Simulation summary

We ran HSE06 hybrid DFT on monoclinic Ba4Mg2BiAsSb2 [Pm] and found that its lowest q = 0 optical phonon frequency ν_opt (minus sign if imaginary) is 39.92 cm-1.

We ran TM on tetragonal Co2Pd2GeSi [P4mm] and found that its density of electronic states g(E) within roughly 0.2 eV on either side of the Fermi level is 0.743 states/eV per atom, its spin polarization near the Fermi level is -69.47 % and its largest atomic spin magnetic moment is 1.160 μ_B.

When orthorhombic CsRbSn2F6 [Amm2] is calculated with PET-MAD-S 1.6 (machine-learned potential), the lowest q = 0 optical phonon frequency ν_opt (minus sign if imaginary) is 20.60 cm-1.

When triclinic C24H16Cl4Hg2N6 [P-1] is calculated with r2SCAN+rVV10, the energy offset between the first and second valence bands is 0.02 eV.

We ran r2SCAN0 on Co3Al2Si3O12 [Ia-3d] and found that its spin magnetic moment μS on the cobalt atom is 2.72 μ_B.

We ran r2SCAN meta-GGA on VIr5 [Cmmm] and found that its unscreened Drude plasma frequency ħω_p is 5.89 eV, its smallest principal value of unscreened ħω_p is 4.58 eV, its Q_LSP (−ε′/ε″) at 633 nm is 0.29, its αs (opaque sample) is 26 %, its luminous transmittance of a 10 nm thick film is 8 % and its average imaginary part of the interband relative permittivity (800–2500 nm) is 91.

We ran r2SCAN meta-GGA on triclinic Nd2MoO4(SeO3)2 [P-1] and found that its vibrational Helmholtz energy A_vib at 50 K is 66 meV atom⁻¹, its vibrational Helmholtz energy A_vib at 100 K is 64 meV atom⁻¹, its vibrational Helmholtz energy A_vib at 200 K is 53 meV atom⁻¹, its vibrational Helmholtz energy A_vib at 298 K is 34 meV atom⁻¹, its vibrational Helmholtz energy A_vib at 600 K is -60 meV atom⁻¹ and its vibrational Helmholtz energy A_vib at 1000 K is -239 meV atom⁻¹.

When orthorhombic Rb2PtS2 [Immm] is calculated with r2SCAN+rVV10, the average volume per atom is 25.8 Å^3/atom. Experiment gives Rb2PtS2 (Immm) a volume of 26.33 Å³/atom (diffraction).

We ran r2SCAN meta-GGA on cubic Fr2KYF6 [Fm-3m] and found that its average volume per atom is 21.5 Å^3/atom.

When cubic (H3O)SbF6 [I2_13] is calculated with r2SCAN+rVV10, the EFG Vzz (Sb) is 0.84 ×10²¹ V/m², the quadrupole asymmetry parameter for antimony is 0.00, the magnitude of CQ(Sb) is 11.0 MHz, the highest zero-field quadrupole resonance frequency of the Sb nuclei is 3.29 MHz, the EFG Vzz (O) is -15.6 ×10²¹ V/m² and the quadrupole asymmetry parameter for oxygen is 0.00.

When a Li(111) (Im-3m)/TaS2(0001) (P6_3/mmc) junction is calculated with r2SCAN+rVV10, the interfacial work of separation is 2.30 J/m2, the minimum atom–atom distance between film and substrate is 2.18 Å and the contact potential difference (CPD) is -3.20 eV.

When monoclinic RbKAuBi [P2_1/m] is calculated with DD-RSH-CAM, the computed smallest direct gap is 1.643 eV.